Simulation summary

| formula | space group | system | functional | remark | result | expt. |
|---|---|---|---|---|---|---|
| Li2GeF6 | P321 | - | r2SCAN | without LO-TO splitting | maximum zone-center phonon frequency (no LO-TO splitting) 647 1/cm | - |
| Ti6PdC4 | Cmcm | - | r2SCAN | - | per-atom electron population of the occupied Ti(3d) states 2.8; titanium 3d band centre (filled states only, Fermi level at zero) -2.54 eV; per-atom electron population of the occupied Pd(4d) states 9.1; palladium 4d band centre (filled states only, Fermi level at zero) -4.11 eV; per-atom electron population of the occupied C(2p) states 3.4; carbon 2p band centre (filled states only, Fermi level at zero) -3.17 eV | - |
| Ba1 Mn1 Se2 | #14 | - | r2SCAN+rVV10 | - | pressure derivative of the band gap -83.8 meV/GPa; calculated band-gap deformation potential dE_g/d ln V 3.30 eV; calculated hydrostatic deformation potential of the lowest direct gap (dE/d ln V) 2.95 eV; volume dependence of the magnetic moment, ∂ln m/∂ln V 0.12; inverse volume compressibility 39.4 GPa | - |
| moly disulfide (MoS2) | #187 | - | r2SCAN and r2SCAN+rVV10 | - | maximum Pockels coefficient r_max 0.09 pm/V; maximum electro-optic figure of merit n³r 4.51 pm/V; largest electro-optic n³r normalised to the permittivity along the field 0.36 pm/V | - |
| Ac1 Au3 O12 Sc4 | #204 | - | r2SCAN | - | electron band mass 1.40 m_e | - |
| (001) Au2 F8 Mg1 surface | #14 | outermost layer F, subsurface F and Au | r2SCAN | - | γ_surf 0.51 J/m2 | - |
| O4 Sb1 Sc1 | #30 | - | r2SCAN+rVV10 | - | vertical energy gap from the conduction band edge to the next band up 2.37 eV; minimum VB1–VB2 splitting over states near the VBM 0.00 eV; mh* along the lightest direction 2.26 m_e; largest principal effective mass of holes 15.15 m_e; abs(Ev↑ − Ev↓) 0.00 eV; energy separation to the next band at the valence band maximum 0.23 eV | - |
| KTaO3/CaZrO3 interface on SrTiO3(001) | - | - | a dielectric-dependent hybrid with spin–orbit coupling | - | valence-band edge of KTaO3 above that of CaZrO3 0.096 eV; calculated energy gap of KTaO3 3.854 eV; calculated energy gap of CaZrO3 6.229 eV | - |
| Ca2 Si3 | #63 | - | r2SCAN | - | reflectivity (450 nm) 35 %; reflectivity (550 nm) 23 %; reflectivity (633 nm) 38 %; reflectivity (650 nm) 41 % | - |
| Ag1 Cs2 F3 | #15 | - | HSE06 | - | calculated bandgap energy 4.36 eV | - |
| Cd1 F7 Rb1 Zr1 | #63 | - | r2SCAN shifted to the HSE06 gap | - | photon energy at which the direct absorption coefficient reaches 1 μm⁻¹ 8.20 eV; calculated optical absorption onset relative to Eg 0.66 eV; photon energy at which the direct absorption coefficient reaches 10 μm⁻¹ 8.80 eV; direct absorption coefficient at 589 nm 0.00 per μm; ideal solar conversion efficiency of a 0.5 micron thick PV cell without phonon-assisted absorption 0.0 % | - |
| Au6 Pd12 Zr1 | #148 | - | r2SCAN | - | ρ × λ (worst axis) 28.7 ×10⁻¹⁶ Ω m² | - |
| Ba2 Ga1 O6 Sb1 | #225 | - | r2SCAN | - | average second-order on-site IFC of Ba atoms 144 N/m; average second-order on-site IFC of Ga atoms 182 N/m; average second-order on-site IFC of Sb atoms 531 N/m; average second-order on-site IFC of O atoms 163 N/m | - |
| NaIrSe2 | P-3m1 | - | PET-OMat-S (machine-learned potential) | - | ΔEf -0.61 eV atom⁻¹ | - |
| Ca2 Co3 O8 | #2 | - | Meep, on r2SCAN+U with the gap of HSE06 | - | WGP extinction ratio at 365 nm 10.7 dB; wire-grid polarizer transmittance at 365 nm 80 % | - |
| yttrium vanadate (YVO4) | #125 | - | r2SCAN | - | cell volume per atom 11.7 Å3/atom | YVO4 (I41/amd): volume = 13.28 Å³/atom (diffraction) |
| As1 Sc8 Si3 Te4 | #166 | - | r2SCAN | - | interband part of Im ε(ω) at a photon energy of 0.5 eV 0.71; interband part of Im ε(ω) at a photon energy of 0.75 eV 3.3; interband part of Im ε(ω) at a photon energy of 1 eV 9.7; interband part of Im ε(ω) at a photon energy of 1.25 eV 14; interband part of Im ε(ω) at a photon energy of 1.5 eV 17; interband part of Im ε(ω) at a photon energy of 2 eV 14 | - |
| (11-21) Si16 Ta7 W1 surface | #152 | - | RPBE | - | DFT (RPBE) adsorption energy for H* -0.24 eV; DFT (RPBE) adsorption energy for N* -1.14 eV; ΔE_H* − ΔE_N* (RPBE) 0.91 eV | - |
| Au1 Sn1 Te3 Y1 | #63 | - | r2SCAN+rVV10 | - | D_calc 7.59 g cm⁻³ | - |
| (10-10) Os3 W1 surface | #194 | - | r2SCAN+rVV10 | - | WF 5.10 eV | - |
| Ca1 Mn2 O6 S2 Sr4 | #115 | neutral Mn vacancy, under manganese-rich conditions | r2SCAN | - | formation energy E_f 3.42 eV | - |
| Na2HgBr4 | Cmmm | - | AM05 | - | average high-frequency dielectric constant 3.554; polarization-averaged long-wavelength refractive index 1.885 | - |
| Ga1 La1 O1 Sr2 | #123 | - | r2SCAN+rVV10 | - | cell volume per atom 25.7 Å3/atom | - |
| I41/amd Mg2NF(001) on Pbam PbZrO3(001) | - | - | r2SCAN+rVV10 with HSE06 band edges | - | valence-band edge of Mg2NF above that of PbZrO3 0.23 eV; conduction-band edge of Mg2NF above that of PbZrO3 0.37 eV | - |